Formula; Space group; Method; Result; experimental value
MnAlGeO5; Pnnm; r2SCAN+U; "largest sphere-integrated spin magnetic moment 3.30 μB; energy of the most stable non-altermagnetic spin configuration with respect to the most stable altermagnetic one -50 meV per magnetic atom"; -
SrMnGe; P4/nmm; DFT (r2SCAN); largest sphere-integrated spin magnetic moment 4.03 μB; ordered moment = 3.29 μB (for Mn, at a low temperature, by neutron diffraction)